Simulation summary

In3Ga2AsSb4 (space group Imm2) | DFT-r2SCAN | volume per atom 31 Å3/atom
Cu3Ta7O19 (space group P-1, triclinic), (01-1) surface plane | r2SCAN+U | surface energy σ 1.2 J/m²
F-43m BP(100) on R-3m AgScO2(01-12) | r2SCAN+rVV10 | closest atomic contact across the interface 1.38 Å | interface dipole 1.62 eV
CuInGeSe4 (space group I-4, tetragonal), (001) surface plane, Ge termination above 2 Se and, on the other side, 2 Se termination above CuIn | r2SCAN+rVV10 | mean E_surf 0.62 J/m² | mean direction-averaged surface stress (tensile positive) 0.8 N/m
Mg2Pd4BiSb (space group R-3m, rhombohedral) | DFT-r2SCAN | D(EF) with spin-orbit interaction 0.33 per eV per atom
BaCaSbF7 (space group P21/c) | DFT-r2SCAN | square root of the a-axis mean-square displacement of Ba at 298 K 0.126 Å | rms vibrational amplitude of Ba in the b direction at 298 K 0.118 Å | u_rms,∥c(Ba, 298 K) 0.125 Å | square root of the a-axis mean-square displacement of Ca at 298 K 0.112 Å | rms vibrational amplitude of Ca in the b direction at 298 K 0.112 Å | u_rms,∥c(Ca, 298 K) 0.111 Å
NiPt6Ag (space group P4/mmm, tetragonal) | DFT-r2SCAN | volume per atom 15 Å3/atom
Yb7Au3 (space group P63mc) | DFT-r2SCAN | volume per atom 28 Å3/atom; vs measured: volume 30.34 Å³/atom (diffraction)
Cu0.533Ag1.467ZnSnS4 (space group I-42m, tetragonal), randomly substituted solid solution | DFT-HSE06 | theoretical band gap bowing parameter 0.54 eV
TaW4Si10 (space group I4/mmm) | DFT-r2SCAN | modulus of elasticity in shear 193 GPa | Young's modulus E 451 GPa | Poisson's ratio ν 0.17 | density 9.74 g/cm^3 | bulk modulus (K) 225 GPa | AU 0.23
chalcopyrite AgGaTe2 | MS2 | theoretical Eg 0.6 eV; vs measured: band gap 1.32 eV
Ti8Bi2Sb (space group C2/m) | DFT-r2SCAN | electron occupation of the 3d subshell per titanium atom 3.0 | titanium 3d band centre (filled states only, Fermi level at zero) -1.41 eV | electron occupation of the 6s subshell per bismuth atom 1.6 | bismuth 6s band centre (filled states only, Fermi level at zero) -12.13 eV | electron occupation of the 6p subshell per bismuth atom 3.8 | bismuth 6p band centre (filled states only, Fermi level at zero) -3.94 eV
Ce3NpO8 (space group R-3m, rhombohedral) | DFT-r2SCAN | size of the spin moment per neptunium atom with spin-orbit interaction included 2.44 μB | total spin moment (SOC included) 2.84 μB per formula unit
Na3LiI4 (space group Cmmm, orthorhombic), neutral Li vacancy, 32-atom cell, from the pure elements | DFT (LDA) (remark: doubtful: it includes the strain energy of another functional's geometry) | defect formation enthalpy ΔHf 3.5 eV
Zr2CN (space group R-3m, rhombohedral) | DFT-r2SCAN | volume per atom 13 Å3/atom
Pb3SnS3Se (space group R3m, rhombohedral) | DFT-HSE06 | ΔEf -0.5 eV per atom
MgNb2O6 (space group C2/m, monoclinic) | DFT-PBEsol | lowest Γ-point phonon frequency excluding acoustic modes (imaginary reported as negative) -75.22 1/cm | relative permittivity εr (electronic contribution, averaged over directions) 4.468 | static refractive index n(0) averaged over directions 2.114
Zr4RuCu3 (space group P4/mmm, tetragonal) | DFT-r2SCAN | real part of the dielectric function at 633 nm -6.3 | absorptive part ε2 of the complex permittivity for 633 nm light 15
CdSn3I6Br2 (space group C2/m, monoclinic) | r2SCAN+rVV10 | average Bader volume per Cd atom 18.9 Å³ | average Bader volume per Sn atom 24.6 Å³ | average Bader volume per I atom 47.4 Å³ | average Bader volume per Br atom 39.9 Å³
LaCu2GaP (space group I4mm, tetragonal) | DFT-r2SCAN | La 5d partial density of states at the Fermi level per eV per La atom 0.48 | La 4f partial density of states at the Fermi level per eV per La atom 0.066 | Cu 3d partial density of states at the Fermi level per eV per Cu atom 0.082 | Ga 4s partial density of states at the Fermi level per eV per Ga atom 0.015 | Ga 4p partial density of states at the Fermi level per eV per Ga atom 0.40 | P 3p partial density of states at the Fermi level per eV per P atom 0.099
Ba2ScNpS6 (space group P21/c, monoclinic) | r2SCAN+rVV10 | electron occupation of the 3p subshell per sulfur atom 4.8 | centre of gravity of the occupied S 3p states with respect to the top of the valence band -1.95 eV
La2Al2I (space group P63/mmc, hexagonal) | r2SCAN+rVV10 | elastic constant C11 110 GPa | elastic constant C12 29.3 GPa | elastic constant C13 32.1 GPa | elastic constant C33 75.2 GPa | elastic constant C44 40.3 GPa
MgCrV(PO4)2F2 (space group P-1, triclinic) | DFT-HSE06 | phonon mean free path at 50% cumulative lattice thermal conductivity at room temperature (BTE, HSE06) 24.1 nm | 4-phonon scattering normalised by total scattering for heat-transporting modes at room temperature (phonon Boltzmann equation, HSE06 hybrid DFT) 12.4 %
Ag2Ta2(P2O7)3 (space group P63/m) | DFT-r2SCAN | energy above the convex hull 0.0 meV atom⁻¹ | E_coh 5.60 eV per atom | density 4.00 g/cm^3 | formation energy per atom including spin-orbit coupling -2.321 eV per atom
CaCuBi (space group F-43m, cubic) | DFT-r2SCAN | volume per atom 24 Å3/atom
Co6LiZnGa4 (space group I4/mmm, tetragonal), +1% biaxial strain in the (100) plane | DFT-r2SCAN | unit-cell edge length c 17.02 Å | density 8.497 g/cm^3 | average nearest-neighbor distance 2.425 Å | shortest bond length from Li to its first coordination sphere 2.462 Å | maximum distance from Li to its first-shell neighbors 2.845 Å | perpendicular strain ε⊥ along the (100) normal -0.591 %
C10H22I2N10NiS2 (space group P-1, triclinic) | DFT-HSE06 | theoretical Eg 5.0 eV
Ba2PdAl2 (space group R-3m, rhombohedral) | DFT-r2SCAN | interstitial electron count per f.u. 0.03
PbZrO4 (space group P2/c, monoclinic) | DFT-PBEsol | modulus of elasticity in shear 56 GPa | Young's modulus E 149 GPa
Cs3LiCr2Cl9 (space group C2/m) | DFT-HSE06 | theoretical Eg 0.5 eV
KNaS3 (space group Cmc21, orthorhombic) | r2SCAN+rVV10 | electron DOS mass mde 1.1 mₑ | effective density of states in the conduction band at room temperature 3.1e+19 per cm³ | spacing of the two lowest CBs 1.05 eV | mh* 4.6 mₑ | m*_DOS,h 6.3 mₑ | effective density of states for holes at room temperature 4e+20 per cm³
YNiAu (space group C2/m, monoclinic) | DFT-r2SCAN | width of the photon-energy range with hyperbolic dispersion 0.00 eV | average imaginary part of the interband relative permittivity (800–2500 nm) 32